First-principles data

the Ru(0001)–α-MoB-structured MoB(110) interface was studied in r2SCAN+rVV10, where its work of separation equals 4.57 J/m², its work of adhesion (at most twice the metal's surface energy) equals 4.57 J/m², its contact angle equals 66 degrees and its spacing equals 1.71 Å.

Within r²SCAN, CdGeO3 [C2/c, no. 15] is found to have a shear modulus of 40 GPa and a Young's modulus of 108 GPa.

Within HSE06, Na4NiO6Ru [C2, no. 5] is found to have a computed least direct gap of 2.04 eV.

Within r2SCAN+rVV10, Cs2O3Po [P321, no. 150] is found to have a distance to the next valence band of 0.03 eV.

Sr5Al2Bi [I4/mcm] was studied in r²SCAN, where its shear modulus equals 16.7 GPa, its Young's modulus equals 41.3 GPa, its Poisson ratio equals 0.23, its density equals 3.89 g/cm³, its hydrostatic bulk modulus equals 25.6 GPa and its universal anisotropy index equals 0.69.

Within r²SCAN, NaO8P3 [C2/m, no. 12] is found to have an energy above hull of 40 meV/atom, a cohesive energy of 5.03 eV/atom and a density of 3.06 g/cm³.

Mo3Nb [P21/m, no. 11] was studied in PBEsol, where its formation energy equals 0.3 eV per atom.

Within HSE06, WCu2Al [P4/mmm] is found to have a computed band gap of 0.0 eV.

IrNbSe4 [Pmn21, no. 31] was studied in r2SCAN+rVV10, where its mean Bader basin volume (Ir) equals 16.7 Å³, its mean Bader basin volume (Nb) equals 12.7 Å³ and its mean Bader basin volume (Se) equals 25.4 Å³.

Within r²SCAN, an O_As-Si_Al pair in zinc blende AlAs is found to have a lowest energy found relative to the nearest pair (charge +2, 4.71 Å apart) of -0.64 eV.

Mo2O9Zn3 [P21/m, no. 11] was studied in r2SCAN+SOC, where its r2SCAN gap with the coupling equals 3.26 eV.

Within r2SCAN+rVV10, Cl5Cs2FRe [I4mm, no. 107] is found to have an electron effective mass of 29.00 electron masses.

The 237Np Mössbauer spectrum of Ag2FeNpO6 [C2/m] was studied in r²SCAN, where its isomer shift against NpAl2 (Np) equals -75 mm/s.

Br6InK2Pu [P21/c, no. 14] was studied in HSE06, where its computed band gap equals 2.6 eV.

Within r²SCAN, GaMg2Rh [P63/mmc, no. 194] is found to have a states at the Fermi level of 0.57 per eV per atom.

Within r²SCAN, Al2N4ScY [C2/m, no. 12] is found to have a static dielectric constant of 34.

AlInS4Sr [Cmcm, no. 63] was studied in r2SCAN+rVV10 shifted to the HSE06 gap, where its refractive index at long wavelengths equals 2.13, its electronic permittivity equals 4.54, its refractive index at 589 nm equals 2.22, its birefringence at long wavelengths equals 0.103, its birefringence at 589 nm equals 0.121 and its onset of direct absorption at 1 per μm equals 3.16 eV.

Electrons in CN4Si2 [Aea2, no. 41] was studied in r2SCAN+SOC, where its Seebeck coefficient at 900 K (doping 1e+18 per cm³) equals -734 μV/K, its Seebeck coefficient at 900 K (doping 1e+19 per cm³) equals -536 μV/K, its Seebeck coefficient at 900 K (doping 1e+20 per cm³) equals -340 μV/K and its Seebeck coefficient at 900 K (doping 1e+21 per cm³) equals -163 μV/K.

GaF3 [Cmcm] (at 600 K) was studied in r²SCAN, where its median free path (heat carriers) equals 9.9 nm, its median speed (heat carriers) equals 2.7 km/s and its median lifetime (heat carriers) equals 3.1 ps.

Within PET-OMat-S (machine-learned potential), Ag2AlLiSc4 [R-3m, no. 166] is found to have a formation energy of -0.2 eV per atom.

As measured, CrCuS2 (R3m) has a volume of 16.35 Å³/atom (300 K, diffraction). Within r2SCAN+rVV10, CrCuS2 [P3m1, no. 156] is found to have a volume of 16 Å³ per atom.

Within r²SCAN, BiLa2Pt4Sn3 [P-4m2, no. 115] is found to have a unscreened plasma energy of free electrons of 4.26 eV, a least unscreened plasma energy over polarisations of 3.23 eV, a lowest plasmon of 11.98 eV, a plasmonic quality −ε1/ε2 at 633 nm of 0.27, a sunlight absorbed by an opaque piece of 42 % and a daylight through a 10 nm film of 35 %.

Within r2SCAN+U, Ca3NiMnO6 [R-3c] is found to have a highest phonon frequency of 675 cm-1, a mean phonon frequency of 334 cm-1, a Debye temperature of the mean phonon frequency of 641 K, a widest phonon gap of 22 cm-1, a zero point energy of 62.2 meV/atom and an isochoric specific heat at 298 K of 0.660 J/(g K).

Within r2SCAN+rVV10, Pnma CaTiO3(010) on R-3m B6O(01-12) is found to have a work of separation of 2.49 J/m² and a shortest distance across of 1.43 Å.